Calculated properties

1. zinc-blende InAs in F-43m, +1.5% biaxial strain in the (110) plane: PBE min. optical phonon freq. at Γ (imag. as negative) 193.8 cm⁻¹
2. Al3As2Sb in I-4m2: PET-OMAD-S (machine-learned potential) E_f -0.30 eV atom⁻¹
3. CsTlSnTe3 in Cmcm: r²SCAN+rVV10 E_f -0.54 eV atom⁻¹
4. As3Cr2Ni in R-3c, No. 167: r²SCAN density ρ 6.75 g/cm^3, E_hull (compound itself excluded from the hull) 52 meV atom⁻¹, cohesive energy 3.69 eV atom⁻¹, N(EF) 0.42 per eV per atom
5. CoCsFeO4 in P6_3, No. 173: r²SCAN+U density ρ 4.05 g/cm^3, E_hull (compound itself excluded from the hull) 42 meV atom⁻¹
6. Al2S4Zn in I-4, No. 82: r²SCAN ω_max(Γ) without LO-TO splitting 449 cm⁻¹, phonon frequency ω of the strongest Raman-active mode with 120 < ω < 400 cm⁻¹ 229 cm⁻¹, Raman scattering efficiency of the strongest peak in the 120–400 cm⁻¹ range 550.2 10⁻⁹ per cm and steradian, total Raman efficiency S_tot in the 120–400 cm⁻¹ window without LO lines 733.6 10⁻⁹ per cm and steradian, area of the most intense Raman band in the 120–400 cm⁻¹ range as a percentage of the full-spectrum area 74 %
7. Sr5Br8Cl2 in P4/n: an estimate of Eu²⁺'s light (r²SCAN+U ΔSCF and a learned potential's force constants) estimated ΔE_Stokes(Eu²⁺) 0.12 eV, estimated Eu(II) PL linewidth at room temperature 132 meV
8. LaLuSe3 in Cmcm, No. 63: r²SCAN+rVV10 magnetization M 0.00 μ_B/atom
9. Br4OsY4 in C2/c, No. 15, spin polarization neglected: PBE density ρ 5.42 g/cm^3, cohesive energy 4.70 eV atom⁻¹
10. TaCoGe in F-43m, element: Ge: r²SCAN, harmonic softest optical mode frequency at the Γ point (r2SCAN, negative for an unstable mode) 211 cm⁻¹, frequency of the top phonon branch at Γ at the r2SCAN level, ignoring LO-TO splitting 284 cm⁻¹, lowest phonon frequency at cell-doubling wave vectors from r2SCAN (negative values denote imaginary modes) 120 cm⁻¹, max. imag. phonon freq. (r2SCAN, listed as negative, 0 if none) 0 cm⁻¹, ω_max (r2SCAN) 346 cm⁻¹, average phonon frequency ⟨ω⟩ calculated with r2SCAN 209 cm⁻¹
11. Heusler HfPd2Al in Fm-3m: PET-OMAD-S (machine-learned potential) shear modulus (VRH average) 24.06 GPa, Young's modulus E in the Hill approximation 68.71 GPa, single-crystal elastic constant C11 186.0 GPa, single-crystal elastic constant C12 144.2 GPa, single-crystal elastic constant C44 26.41 GPa, Poisson's ratio (Voigt–Reuss–Hill average) 0.428
12. Cl6Li2Zr in R-3, No. 148: r²SCAN+D4 magnetization M 0.00 μ_B/atom
13. O2Sn in C2/m, No. 12: HSE06 calculated minimum direct band gap 3.26 eV; vs experiment: O2Sn (rutile, P42/mnm): band gap 3.6 eV (single crystal)
14. CoHO2 in Pnnm, No. 58, spin polarization neglected: r²SCAN+U density ρ 5.61 g/cm^3; vs experiment: CoHO2 (heterogenite, R-3m): density 4.931 g/cm³ (calculated from X-ray cell)
15. AlReZr in Cmcm, No. 63: PBE volume 17.3 Å³ per atom
16. Al5GaP3Sb3 in Cm, No. 8, +1% uniaxial deformation along [010]: LDA calculated energy gap 0.00 eV
17. Be2DyPd3 in P6/mmm, No. 191: r²SCAN density ρ 9.36 g/cm^3, E_hull (compound itself excluded from the hull) 21 meV atom⁻¹, N(EF) 0.32 per eV per atom
18. Cu3LiZn2 in P-3m1, No. 164: PET-OMAD, quasi-harmonic to first order, on a structure that the potential relaxed and DFT didn't MLIP-predicted CLTE at room temperature, averaged over the three axes 22.2 ppm/K, a-axis CTE at room temperature (MLIP) 23.4 ppm/K, αb (300 K, MLIP) 23.4 ppm/K, αc (300 K, MLIP) 19.8 ppm/K
19. SrMgSi in P-6m2, on the lattice of SrAlSi: PBEsol mean distance to the closest neighbouring atom 2.757 Å, mean bond length between the Mg site and its 3 nearest neighbours 2.448 Å
20. BiTh in Pm-3m, No. 221: PBE density ρ 11.94 g/cm^3, E_hull (compound itself excluded from the hull) 26 meV atom⁻¹, cohesive energy 4.95 eV atom⁻¹, N(EF) 1.25 per eV per atom
21. HfTiSe2Te2 in P2/m, sheet, 1 layer: LDA cleavage energy Ecl 0.36 J m⁻²
22. Ag2Se4SiTl2 in Ibam, No. 72: r²SCAN volume 26.6 Å³ per atom
23. BGeLiSe4 in I-4, No. 82: PBEsol min. optical phonon freq. at Γ (imag. as negative) 68.77 cm⁻¹, average κL at room temperature 4.689 W/m-K, 300 K lattice thermal conductivity (LTC) transverse to the c axis 4.410 W/m-K, orientation-averaged phonon thermal conductivity at room temperature for isotopically pure material 4.807 W/m-K
24. OSn in Pmn2_1, No. 31, free-standing 2D crystal, 3 monolayers: r²SCAN+rVV10 cleavage energy Ecl 0.38 J m⁻²